Ba8N2S (space group C2/m) | r2SCAN+rVV10 | n(Ba 5p) per atom summed over filled states: 6.0 | EF-referenced center of mass of the occupied Ba 5p partial DOS: -14.27 eV | n(N 2p) per atom summed over filled states: 4.7 | EF-referenced center of mass of the occupied N 2p partial DOS: -2.13 eV | n(S 3p) per atom summed over filled states: 5.4 | EF-referenced center of mass of the occupied S 3p partial DOS: -3.65 eV
ZnSnP2(100) [I-42d] grown on Bi2TeO6(010) [Cmce] | r2SCAN+rVV10 | separation work: 1.63 J/m^2 | shortest interfacial contact distance: 1.55 Å | interface dipole: -0.26 eV
MgRuGa2 (space group P21/c) | r2SCAN | N(EF): 0.27 per eV per atom
TiNb3In2C2 (space group P3m1) | r2SCAN (remark: metallic, and in good metals electrons carry most of the heat) | bulk modulus divided by modulus of rigidity: 1.60 | longitudinal wave speed cL: 6.21 km s⁻¹ | S-wave velocity VS: 3.63 km s⁻¹ | Debye velocity: 4.02 km s⁻¹ | θ_Debye: 479 K | κL,min: 1.2 W/m-K
Ca2SnS4 (space group Ama2) | r2SCAN+rVV10 | n(Sn 5s) per atom summed over filled states: 1.2 | occupied Sn 5s band center relative to the valence band maximum: -8.04 eV | n(Sn 5p) per atom summed over filled states: 2.0 | n(S 3p) per atom summed over filled states: 5.0 | occupied S 3p band center relative to the valence band maximum: -1.66 eV
Zn(NO3)2·2H2O (space group P21/c) | r2SCAN+rVV10 | E_hull: 0.0 meV per atom | cohesive energy Ec: 3.73 eV atom⁻¹ | density: 2.70 g cm⁻³
yavapaiite-type BaHf(PO4)2, Al_Hf center | r2SCAN with HSE06 band edges (remark: further charges may be stable) | 0–0 transition energy for electron capture starting from charge state 0: 4.97 eV | E_rel (e⁻ capture at q = 0): 1.57 eV | mean energy of the phonons coupled to electron capture by a center of charge 0: 71 meV | classical electron capture barrier for charge state 0: 1.85 eV | PL band maximum ħω_max for radiative capture of a CBM electron in charge state 0: 3.40 eV | full width at half maximum of the emission band at 300 K for electron capture at charge 0: 0.84 eV
Ge–As–S glass (40 at.% Ge, 25 at.% As and 35 at.% S) | r2SCAN+rVV10 (remark: a learned potential made the glass) | density: 4.037 g cm⁻³ | elastic modulus: 38.780 GPa | average number of nearest neighbors per atom: 3.037 | mean bond length ⟨d⟩: 2.386 Å | formation energy relative to the pure elements: -0.081 eV atom⁻¹
NaCaInBr6 (space group P-31c) | r2SCAN+rVV10 | bromine electric field gradient (Vzz): 23.7 ×10²¹ V/m² | asymmetry parameter of the electric field gradient at Br: 0.61 | magnitude of CQ(Br): 177 MHz | highest nuclear quadrupole resonance frequency of bromine: 93.8 MHz
Mn2PtGe (space group P4/mmm), Zn_Ge center, 1 in 8 | r2SCAN | length of lattice vector a: 3.924 Å | c: 3.845 Å | average distance from the dopant site to its 12 nearest neighbors: 2.743 Å | change in cell volume per atom: -0.908 %
Na3Tl3PbCl8 (space group R-3m) | r2SCAN+rVV10 | lead electric field gradient (Vzz): 3.03 ×10²¹ V/m² | asymmetry parameter of the electric field gradient at Pb: 0.00
Fe4Co3Ni (space group Pmmm), neutral V_Co center (8-fold site), 32-atom cell | r2SCAN | density of electronic states g(E) within roughly 0.4 eV on either side of the Fermi level: 0.678 states/eV per atom | spin polarisation near the Fermi level: -58.97 % | total spin magnetic moment of the cell: 71.76 Bohr magnetons | largest local spin magnetic moment μ_spin: 3.165 Bohr magnetons
MnF3 (space group P321) | r2SCAN+U | E_VBM − E_VBM(opposite spin): 2.41 eV | E_CBM(opposite spin) − E_CBM: 2.65 eV
Sr2HfS4 (space group Pbam) | r2SCAN and r2SCAN+rVV10 | high-frequency dielectric constant: 5.44 | ionic dielectric constant ε_ion: 34.2 | refractive index n: 2.33 | birefringence: 0.196 | normal-incidence reflectivity from ε∞: 0.160 | electronic contribution to the polarizability: 24.6 Å³ per formula unit
GaN/a-Hf2Sc2O7 interface | r2SCAN with hybrid band edges (remark: a learned potential made the glass; this method failed a lab check: barrier for electrons) | electron injection barrier: 1.90 eV
Mo2NiB2 (space group Immm) | r2SCAN, at 300 K with vibrations | V(300 K) from r2SCAN with phonon contributions: 10.30 Å3/atom [experimental value: volume = 10.23 Å³/atom (diffraction)]
CuPt-ordered In0.5Ga0.5As, at 300 K | r2SCAN+rVV10 | lattice thermal conductivity (kL): 20 W/m-K | monoisotopic lattice thermal conductivity: 20 W/m-K | lattice thermal conductivity κL for 100 nm grains: 8.5 W/m-K | lattice thermal diffusivity: 13 mm²/s | CV per unit volume: 1.54 MJ/(m³ K) | heat-capacity-weighted anharmonic linewidth-to-frequency ratio in percent: 0.79 [experimental value: In0.5Ga0.5As (alloy, F-43m): thermal conductivity = 0.05 W/(cm K) (polycrystal, lattice part, minimum of the alloy series)]
Ge2W2Mo3N4Te6S2 (space group P3) | HSE06 | mean atomic volume: 21.6 Å3/atom
YCu2Ga3 (space group C2/m) | r2SCAN | Y 4d partial density of states at the Fermi level per eV per Y atom: 0.55 | Cu 3d partial density of states at the Fermi level per eV per Cu atom: 0.082 | Ga 4s partial density of states at the Fermi level per eV per Ga atom: 0.030 | Ga 4p partial density of states at the Fermi level per eV per Ga atom: 0.22
CdSnS2 (space group P4/mmm), on the lattice of CdPbS2 | optB88-vdW | lowest zone-center optical phonon frequency (negative if imaginary): -47.90 cm-1
MoSeS (space group P-6m2), Mn on Mo's site, site 1d at 1/3 2/3 0.5 | r2SCAN+rVV10 with HSE06 band edges | 0–0 transition energy for electron capture starting from charge state +1: 0.59 eV | E_rel (e⁻ capture at q = +1): 0.11 eV | mean energy of the phonons coupled to electron capture by a center of charge +1: 26 meV | PL band maximum ħω_max for radiative capture of a CBM electron in charge state +1: 0.49 eV
Y2MnIr3 (space group R-3m) | r2SCAN | absorptive part of the interband relative permittivity at 0.5 eV: 71 | absorptive part of the interband relative permittivity at 0.75 eV: 57 | absorptive part of the interband relative permittivity at 1 eV: 48 | absorptive part of the interband relative permittivity at 1.25 eV: 35 | absorptive part of the interband relative permittivity at 1.5 eV: 31 | absorptive part of the interband relative permittivity at 2 eV: 21
FeGaO3 (space group R-3c), substitutionally disordered alloy | r2SCAN+U | formation enthalpy: -1.91 eV atom⁻¹
BaSrMnTe3 (space group Cmcm) | r2SCAN+rVV10 | barium electric field gradient (Vzz): -4.85 ×10²¹ V/m² | asymmetry parameter of the electric field gradient at Ba: 0.05 | magnitude of CQ(Ba): 27.7 MHz | highest nuclear quadrupole resonance frequency of barium: 13.8 MHz | strontium electric field gradient (Vzz): 1.10 ×10²¹ V/m² | asymmetry parameter of the electric field gradient at Sr: 0.74